Formula	Symmetry	System	Method	Remark	Result	measured
Cr₄RhIr₇	P1̄	-	r2SCAN	-	site moments (Rh) -0.08 μB	-
Fe₃Cu	P6₃/mmc	-	HSE06	-	computed band gap 0.0 eV	-
Sr₂Ca₄As₃F₂	I4/mmm	-	r2SCAN	-	interband ε2 (0.5 eV) 6.6; interband ε2 (0.75 eV) 1.4; interband ε2 (1 eV) 2.9; interband ε2 (1.25 eV) 4.3; interband ε2 (1.5 eV) 1.8; interband ε2 (2 eV) 1.6	-
MnIr₂Se₄	C2/m	-	r2SCAN	-	free path beyond which half of the heat is carried at 300 K by the Boltzmann equation in r2SCAN 24.9 nm; share of the heat-carrying phonons' scattering that is by four-phonon collisions at 300 K by the Boltzmann equation in r2SCAN 7.3 %	-
C₁₀H₁₂N₂	P2₁/c	-	CAM-B3LYP	-	computed band gap 8.0 eV	-
Sc3RuPt2	P4/mmm	-	r2SCAN	-	bulk modulus 155 GPa	-
rubidium hyperoxide	Immm	-	r2SCAN	-	distance to the valence top of the other spin 0.59 eV	-
LaNiO3	R-3c	-	r2SCAN	-	largest atomic moment 0.99 μB; magnetisation 0.21 T; size of the spin polarisation at Fermi level 100 %; lead of parallel spins over the best other order 11 meV per magnetic atom	-
HgCd₃Te₄	P4̄m2	(001) face, terminated by half a plane of Hg over Te, from the bulk band edges	r²SCAN+rVV10	-	surface ionization energy 5.2 eV	-
a-Ni–Zr–W–N (55 at.% Ni, 26 at.% Zr, 9 at.% W and 10 at.% N)	-	-	r2SCAN	a learned potential made the glass	harmonic heat capacity (500 K) 0.326 J/(g K); harmonic heat capacity (600 K) 0.329 J/(g K)	-
quaternary Heusler TiFeCoSn	-	-	r²SCAN + spin-orbit coupling	-	orbital moments (spins along c, Co) 0.046 μB; orbital moments (spins along a, Co) 0.050 μB	-
SrIrF₆·2H₂O	P2₁/c	-	r²SCAN shifted to the HSE06 gap	-	refractive index at 589 nm (nearly perpendicular to the bc plane) 1.57; refractive index at 589 nm (along b) 1.58; refractive index at 589 nm (at 9° from c) 1.63	-
Cu₂CdSiTe₂S₂	C2	-	r²SCAN + spin-orbit coupling	The undoped crystal's own electrons and holes change the coefficient by 10 μV/K or more up to 10¹⁸ per cm³ at 900 K, and the second set's often at heavier doping and lower temperature too. Those values hang on the gap, and on giving electrons and holes the same relaxation time. r2SCAN usually makes a gap too narrow. HSE06 gives these bands a gap of 1.55 eV	undoped Seebeck coefficient (best conducting, 600 K) -315 μV/K; undoped Seebeck coefficient (best conducting, 900 K) -336 μV/K; undoped Seebeck coefficient (second, 600 K) -481 μV/K; undoped Seebeck coefficient (second, 900 K) -296 μV/K; undoped Seebeck coefficient (third, 600 K) -685 μV/K; undoped Seebeck coefficient (third, 900 K) -440 μV/K	-
Ga substituting for Ge or Si at the Si/Si₀.₇₅Ge₀.₂₅(001) interface	-	1.66×10¹⁴ atoms/cm²	r2SCAN	the alloy is an ordered stand-in	energy relative to the main interface site (in place of Si, in the interior of Si0.75Ge0.25) 0.00 eV; energy relative to the main interface site (in place of Ge, in the interior of Si0.75Ge0.25) 0.02 eV; energy relative to the main interface site (in place of Si, in the sixth atomic layer of Si0.75Ge0.25) -0.02 eV; energy relative to the main interface site (in place of Ge, in the third atomic layer of Si0.75Ge0.25) 0.03 eV; energy relative to the main interface site (in place of Si, in the third atomic layer of Si0.75Ge0.25) 0.00 eV; energy relative to the main interface site (in place of Si, in the second atomic layer of Si0.75Ge0.25) 0.01 eV	-
C₂₀H₁₂N₂O₈	P1̄	-	HSE06	-	computed band gap 2.1 eV	-
film of Nb₅Se₄(110) on Cu(111), fit 4	-	-	r²SCAN+rVV10	-	work of separation 1.70 J/m²; shortest distance across 2.43 Å; contact potential -1.14 eV	-
LaTiO3	R-3c	-	r²SCAN+U shifted to the HSE06 gap	-	refractive index at long wavelengths 2.28; electronic permittivity 5.21; refractive index at 589 nm 2.47; birefringence at long wavelengths 0.066; birefringence at 589 nm 0.138; onset of direct absorption at 1 per μm 2.45 eV	-
ZrTaS₄	P2/m	-	r²SCAN+D4	-	density 5.21 g/cm³; energy above competing phases 43 meV/atom; states at Fermi level 0.36 per eV per atom	-
CuMg₂TeO₆	P1	-	r²SCAN and HSE06	signs depend on the cell's orientation	piezoelectric strain coefficient (d31) -2.0 pC/N; piezoelectric strain coefficient (d32) 6.7 pC/N; piezoelectric strain coefficient (d33) -0.3 pC/N; piezoelectric strain coefficient (d34) -19.1 pC/N; piezoelectric strain coefficient (d35) 3.0 pC/N; piezoelectric strain coefficient (d36) -1.3 pC/N	-
2H-copper(I) gallium oxide	-	-	HSE06	-	computed least direct gap 3.83 eV; computed band gap with spin-orbit coupling 2.45 eV	CuGaO2 (delafossite): optical gap 3.6 eV (direct absorption edge); CuGaO2 (Pna21): band gap 1.47 eV (powder, diffuse reflectance absorption edge)
NiAgIn	F4̄3m	-	HSE06	-	elastic constant C44 12.21 GPa; Poisson's ratio (Hill average) 0.419; longitudinal speed of sound in a polycrystal 3.564 km/s; transverse speed of sound in a polycrystal 1.329 km/s; elastic Debye temperature 169.7 K	-
Na₂HfTe₃	C2/m	-	r²SCAN+rVV10	-	electron mass (normal to the bc plane) 0.56 m_e; electron mass (along c) 1.0 m_e; electron mass (along b) 1.4 m_e	-
CsCeTeCl₂	Cmcm	-	r²SCAN+rVV10	-	energy above hull 67 meV/atom; cohesive energy 4.26 eV/atom; density 4.11 g/cm³; formation energy with spin-orbit coupling -2.208 eV/atom	-
YTiCo₁₁	Imm2	-	r2SCAN	-	states at the Fermi level 0.74 per eV per atom	-